Computed values

With DFT (PBEsol), we obtain for rhombohedral Cu2Al3GaO8 (space group R-3m) an electronic density of states near the Fermi level (within about 0.4 eV) of 0.472 states/eV per atom, a spin polarization near the Fermi level of -69.88 %, an isotropic shear modulus μ (Hill approximation) of 55.91 GPa, an isotropic Young's modulus in the Voigt–Reuss–Hill (VRH) scheme of 153.0 GPa, a highest Γ-point phonon frequency of the simulation cell of 705.9 cm⁻¹ and a largest local magnetic moment (spin contribution) of 0.625 μB.

With r2SCAN meta-GGA, we obtain for hexagonal ScAgGe (space group P-6m2) an absorption cross section per unit volume of a small sphere in water from 400 to 700 nm of 11 μm²/μm³ and an absorption cross section per unit volume of a small sphere in water from 700 to 1350 nm of 4.0 μm²/μm³.

Calculations on orthorhombic AgGa3 (space group Pmm2) with r2SCAN meta-GGA yield a 450 nm reflectance of 83 %, a 550 nm reflectance of 83 %, a 633 nm reflectance of 80 % and a 650 nm reflectance of 80 %.

Calculations on orthorhombic Sr(OH)2 (space group Pnma) with r2SCAN meta-GGA yield a formation energy of -2.0 eV atom⁻¹. In the lab, it shows a formation enthalpy of -228.7 kcal/mol, or -1.983 eV/atom (298 K).

Calculations on tetragonal Y6Pd2LiHg3 (space group I4mm) with DFT (PBEsol) yield a compression modulus of 73 GPa.

Calculations on rhombohedral Sc2S3 (space group R-3) (2 GPa) with r²SCAN+D3(BJ) yield a calculated minimum direct band gap of 2.024 eV. In experiments on Sc2S3 (Fddd) at ambient pressure, the band gap is 2.8 eV.

With r²SCAN+rVV10, we obtain for monoclinic BaAuSbSe3 (space group P2_1/m) an elastic shear modulus of 19.8 GPa, a tensile modulus of 50.9 GPa, a Poisson's coefficient ν of 0.29, a ρ_calc of 6.97 g cm⁻³, a bulk modulus −V(∂P/∂V) of 37.0 GPa and a universal anisotropic index of 2.0.

With r²SCAN+rVV10, we obtain for rhombohedral Bi2GeSe4 (space group R-3m) an effective mass of conduction electrons within the a–b plane of 0.15 m_0 and an electron effective mass along the c axis of 0.89 m_0.

With PBE0, we obtain for a vacancy of Y next to interstitial H in cubic Y2O3 (space group Ia-3) a metastable trap level E_t − E_v (−1/−2) of 1.88 eV.

Calculations on hexagonal Nb5Si3B (space group P6_3/mcm) with r2SCAN meta-GGA yield a compression modulus of 213 GPa.

With the Bethe-Salpeter equation (on r²SCAN's bands), we obtain for triclinic Ca17CuMo5ReO36 (space group P1) (gap: HSE06) a lowest singlet exciton binding energy from the Bethe–Salpeter equation of 0.742 eV and an energy of the lowest singlet exciton relative to the lowest triplet of 275.6 meV.

Calculations on BaSi6 (space group Cmcm) with r2SCAN meta-GGA yield a superconducting energy gap of 0.58 meV, a superconducting gap spread of 51 %, a London magnetic penetration depth of 58 nm, a coherence length in the superconducting state of 140 nm, a phonon-enhanced Sommerfeld coefficient of 9.7 mJ/(K² mol of formula units) and a D(E_F) including both spins of 0.36 per eV per atom.

With r2SCAN meta-GGA, we obtain for orthorhombic Tb2GeB2O8 (space group Pbcn) a minimum boron–oxygen bond distance d_min of 1.44 Å, a minimum germanium–oxygen bond distance d_min of 1.72 Å and a minimum terbium–oxygen bond distance d_min of 2.26 Å.

Calculations on BiFeSe (space group Pbca) with r2SCAN meta-GGA (remark: metallic, and in good metals electrons carry most of the heat) yield a ratio of bulk to shear moduli (K/G) of 2.13, a longitudinal speed of sound of 3.38 km s⁻¹, a shear wave velocity of 1.82 km s⁻¹, a v_m of 2.03 km s⁻¹, a θ_D of 214 K and a theoretical minimum κ_L of 0.49 W/(m K).

Calculations on orthorhombic TiWCoCu (space group Pmmm) ([001] axis strained uniaxially by -1%) with DFT (PBEsol) yield a wavenumber of the lowest-lying optical phonon at the Brillouin zone centre (negative if imaginary) of 131.4 cm⁻¹.

Calculations on tetragonal BeHg3Te4 (space group P-4m2) with PBEsol+D3(BJ) yield a wavenumber of the lowest-lying optical phonon at the Brillouin zone centre (negative if imaginary) of 10.20 cm⁻¹.

With r²SCAN with HSE06 band edges, we obtain for largely disordered Hf3Ba on amorphous ZrO2 (remark: a learned potential made the glass; doubtful) a hole injection barrier of 4.436 eV.

Calculations on tetragonal ordered Ga0.25Al0.75Sb (space group P-4m2) with r2SCAN meta-GGA yield a wavenumber of the lowest-lying optical phonon at the Brillouin zone centre (negative if imaginary) of 56.75 cm⁻¹, an orientation-averaged phonon thermal conductivity at 300 K of 41.36 W/(m K), a κ_lat ⊥ c at 300 K of 42.89 W/(m K), a lattice contribution to the c-axis thermal conductivity at 300 K of 38.31 W/(m K) and a directionally averaged lattice thermal conductivity at 300 K without isotope scattering of 42.37 W/(m K).

Calculations on TiMoWO9 (space group P4mm) with r²SCAN+rVV10 yield a calculated band gap of 0.0 eV.

With EAM (force field), we obtain for FeCoNi2 (space group P4/mmm) a compression modulus of 161 GPa.

Calculations on orthorhombic Mg6Ga5Sn (space group Cmmm) with r2SCAN meta-GGA yield a gallium 4s density of states at the Fermi energy per eV per gallium atom of 0.088, a gallium 4p density of states at the Fermi energy per eV per gallium atom of 0.42, a tin 5s density of states at the Fermi energy per eV per tin atom of 0.073 and a tin 5p density of states at the Fermi energy per eV per tin atom of 0.36.

Calculations on NaMgP (space group P4/nmm) with r2SCAN meta-GGA yield a minimum magnesium–phosphorus bond distance d_min of 2.59 Å and a minimum sodium–phosphorus bond distance d_min of 2.89 Å.

Calculations on monoclinic Ba3CrHf2O9 (space group C2/m) with r²SCAN+U yield a vib. free energy (50 K) of 55 meV per atom, a vib. free energy (100 K) of 53 meV per atom, a vib. free energy (200 K) of 42 meV per atom, a vib. free energy (298 K) of 22 meV per atom, a vib. free energy (600 K) of -78 meV per atom and a vib. free energy (1000 K) of -267 meV per atom.

With r²SCAN and r²SCAN+rVV10, we obtain for monoclinic Y4Te2SeS4 (space group C2/m) a static dielectric constant of 16.

Calculations on delafossite LaCuO2 with HSE06 hybrid DFT yield a wavenumber of the lowest-lying optical phonon at the Brillouin zone centre (negative if imaginary) of 115.9 cm⁻¹.

With r²SCAN+rVV10 with HSE06 band edges, we obtain for cubic KCl(100) on top of cubic CsF(100), lattice match 2 a VBO (KCl relative to CsF) of 0.306 eV and a CBO (KCl relative to CsF) of -0.446 eV.

With HSE06 + spin-orbit coupling, we obtain for p-type carriers in tetragonal AcOCl (space group P4/nmm) a S (600 K, doping 1e+18 cm⁻³) of 844 μV/K, a S (600 K, doping 1e+19 cm⁻³) of 645 μV/K, a S (600 K, doping 1e+20 cm⁻³) of 447 μV/K and a S (600 K, doping 1e+21 cm⁻³) of 248 μV/K.

With r2SCAN meta-GGA, we obtain for La5Al5ThZr4O25 (space group P-1) (no spin) a calculated smallest direct gap of 2.67 eV.

With r2SCAN meta-GGA, we obtain for the (110) surface of Tl3FeS4 (space group C2) (remark: may be polar) a γ_surf of 0.2 J m⁻².

With r2SCAN meta-GGA, we obtain for monoclinic CrPd6Cu2 (space group C2/m) a V/N of 14 Å³/atom.

With r2SCAN meta-GGA, we obtain for tetragonal Rh3PdZn4 (space group I4/mmm) a calculated band gap of 0.0 eV.

With r2SCAN meta-GGA, we obtain for monoclinic wolframite-type CuWO4 (space group P2/c) (+1% biaxial strain in the (010) plane) (remark: not the ground state) a largest local magnetic moment (spin contribution) of 0.706 μB and a strain energy per atom of 1.431 meV per atom. As measured, unstrained CuWO4 (triclinic cuproscheelite, P-1) has an ordered moment of 0.67 μB (for Cu).